{"compound": "Sr2LaOsO6", "space_group": "P2_1/c", "method": "HSE06", "Eg^HSE06 [eV]": 2.35}
{"compound": "In2Al5", "space_group": "R-3m", "method": "PBE+D3(BJ)", "theoretical bandgap [eV]": 0.00}
{"compound": "InGaSSe", "system": "sheet, two layers, turned 180°, S over Se", "method": "PET-MAD-S 1.6+D3(BJ) (machine-learned potential)", "binding energy per unit area between the two layers [J m⁻²]": 0.161}
{"compound": "Ta2Mo3B4", "space_group": "P-4m2", "system": "no spin", "method": "PBE", "formation energy from the elements [eV/atom]": -0.59}
{"compound": "Sr(N3)2", "space_group": "R-3m", "method": "r²SCAN", "ρ [g/cm³]": 2.52, "signed distance to the hull of all other phases (positive above) [meV atom⁻¹]": 144, "cohesive energy [eV/atom]": 4.51, "measured": "Sr(N3)2 (Fddd): density 2.73 g/cm³"}
{"compound": "InGaO3", "space_group": "R3c", "system": "+1.6% isotropic strain within the (11-20) plane", "method": "r²SCAN", "average volume per atom [Å3/atom]": 11.3, "measured": "unstrained InGaO3 (P63/mmc): volume 11.42 Å³/atom (diffraction)"}
{"compound": "InBN", "space_group": "Pca21", "method": "r2SCAN+rVV10", "optical transmission window width above the lowest-energy plasmon [eV]": 0.00, "hyperbolic bandwidth [eV]": 3.06, "C*ab": 1, "CIELAB lightness": 84, "redness (a*)": 0.00, "b* value": 1}
{"compound": "Li3Ag9Au4Te8", "space_group": "C2", "method": "HSE06", "theoretical bandgap [eV]": 0.74}
{"compound": "chalcopyrite AgFeSe2", "method": "r2SCAN+rVV10", "CBM effective mass [m0]": 1.59}
{"compound": "Ca4Al4Si4H3", "space_group": "P3m1", "method": "PBEsol", "formation energy from the elements [eV/atom]": -0.41}
{"compound": "CdInBr3", "space_group": "Cmcm", "method": "r2SCAN+rVV10", "ρ [g/cm³]": 5.24, "signed distance to the hull of all other phases (positive above) [meV atom⁻¹]": 8, "cohesive energy [eV/atom]": 2.60}
{"compound": "NbRu2", "space_group": "I4/mmm", "method": "PET-MAD-S 1.6 (machine-learned potential)", "formation energy from the elements [eV/atom]": -0.01}